formula & symmetry & system & functional & remark & result & lab value \\
\hline
Cs3AgSe2 & R-3c & - & r2SCAN+rVV10 & - & mean electron effective mass 0.39 electron masses & - \\
Ca2PuO4 & Pbam & - & r2SCAN & - & energy above hull 36 meV/atom; cohesive energy 6.02 eV/atom; density 6.44 g/cm³; formation energy with spin-orbit coupling -3.362 eV/atom & - \\
huntite-type NdFe3(BO3)4 & - & - & r2SCAN+U & - & rms displacement at 298 K (O, c) 0.105 Å; rms displacement at 298 K (O, perpendicular to c) 0.086 Å & - \\
Ba2NiAs2 & I4/mmm & - & HSE06 & - & largest spin moment on one atom 1.251 μB & - \\
BaPdAgSn2 & P4/nmm & - & r2SCAN & - & shear modulus 24.9 GPa; Young's modulus 66.4 GPa; Poisson ratio 0.33; density 7.67 g/cm³; hydrostatic bulk modulus 65.6 GPa; universal anisotropy index 0.43 & - \\
Ca3PtAl3Si2 & P-62m & - & r2SCAN & - & absorption of a small sphere in water (400 to 700 nm) 14 μm²/μm³; absorption of a small sphere in water (700 to 1350 nm) 3.6 μm²/μm³ & - \\
Ba4GeAs4 & P4_2/nmc & - & r2SCAN+rVV10 & - & energy above hull 29 meV/atom; cohesive energy 3.98 eV/atom; density 5.09 g/cm³ & Ba4GeAs4 (P-43n): density = 5.04 g/cm³ (single crystal, measured density) \\
C12H6N2O4Pb & Pmn2_1 & - & r2SCAN and r2SCAN+rVV10 & - & highest polar longitudinal frequency 3231 cm-1 & - \\
hexagonal diamond Si & - & -0.5% uniaxial strain along [0001] & rSCAN & - & calculated band gap 0.53 eV & unstrained Si (4-layer polytype, P63/mmc): band gap = 1.2 eV (optical transmission) \\
Y6FeSb2 & P-62m & - & r2SCAN+rVV10 & - & formation energy -0.64 eV per atom & - \\
Zn2Si & Fm-3m & +1% biaxial strain in the (001) plane & PET-MAD-S 1.6 (machine-learned potential) & without LO-TO splitting & highest zone-center phonon frequency 212 cm⁻¹ & - \\
non-crystalline Ga0.05Si0.14Te0.721Se0.089 & - & - & a learned potential & - & density 4.956 g/cm³; number density 28.038 atoms/nm³; mean coordination 2.538 & - \\